compound, space group, system, theory, remark, result, measured
Ca3S2Te, No. 164, -, PET-OMAD-S+D3(BJ) (machine-learned potential), -, mean atomic volume 24 Å^3/atom, -
Hf4InSnN2, No. 187, -, DFT (r2SCAN), -, C11 269 GPa; C12 81.0 GPa; C13 117 GPa; C33 260 GPa; C44 100 GPa, -
Na2NiBr4, No. 65, -, r2SCAN+U+rVV10 shifted to the HSE06 gap, -, "direct absorption edge (α = 1 μm⁻¹) 3.87 eV; calculated offset of the absorption onset above the band gap 0.17 eV; direct absorption edge (α = 10 μm⁻¹) 4.12 eV; linear absorption coefficient (direct transitions, 589 nm) 0.00 per μm; theoretical maximum power conversion efficiency of a 0.5 μm thick solar cell from direct absorption 0.1 %", -
elemental chlorine, No. 64, under 2 GPa pressure, r2SCAN+D3(BJ), -, mean atomic volume 23 Å^3/atom, "Cl (Cmce) at ambient pressure: volume 28.86 Å³/atom (113 K, diffraction)"
MgScCo2Ni2, No. 44, -, DFT (r2SCAN), -, mean bond length at the Co site for 6-fold coordination 2.406 Å, -
Ag2Al2TeSe3, No. 5, electron self-trapping, r2SCAN+rVV10, no self-trapped carrier was found, self-trapping energy E_ST 0.00 eV, -
W2MnNi9, P4/mmm, -, DFT (r2SCAN), -, magnitude of the W spin magnetic moment with spin-orbit coupling 0.27 Bohr magnetons; magnitude of the Mn spin magnetic moment with spin-orbit coupling 3.81 Bohr magnetons; net μ_spin (SOC) 6.83 μB per formula unit, -
Ca2AgZn3Ge4, No. 115, -, DFT (r2SCAN), -, wavelength at the reflectance minimum 540 nm; R at the reflectance dip 46 %, -
Tl2AuF8, No. 12, -, r2SCAN shifted to the HSE06 gap, -, refractive index at 589 nm normal to the ab plane 1.78; refractive index n along [100] at λ = 589 nm 1.91; refractive index at 589 nm for light polarized along b 2.02, -
Hf2VMoGa2, No. 115, -, hybrid DFT (HSE06), -, formation enthalpy -0.4 eV/atom, -
Fe12Pd3Pt, No. 229, -, PBEsol+DMFT, -, maximum dynamically screened moment of a d shell in the paramagnetic state 2.090 Bohr magnetons; largest instantaneous d-shell moment m_inst 2.536 Bohr magnetons, -
TlCu2SnCl8, No. 2, -, r2SCAN+rVV10, -, average electron effective mass 14.00 m₀, -
Cs3Li2PuCl9, No. 164, -, r2SCAN+U, -, saturation magnetic polarisation J_s 0.10 T, -
Hf4SeS, P-6m2, "neutral Se-on-S antisite, 24-atom cell", HSEsol, -, DOS near E_F (about ±0.4 eV) 0.361 states/eV per atom, -
NbV3Co4Si4, No. 6, -, DFT (r2SCAN), -, calculated density 6.769 g/cm3; ⟨d_NN⟩ 2.330 Å; a 6.011 Å; lattice constant b 3.549 Å; c lattice constant 6.828 Å; interaxial angle β in the conventional cell 90.35 °, -
NiAs-type SnCu, -, +2% biaxial strain parallel to (0001), HISS, -, lowest optical-branch frequency at the BZ center (negative for an imaginary mode) 90.05 1/cm, -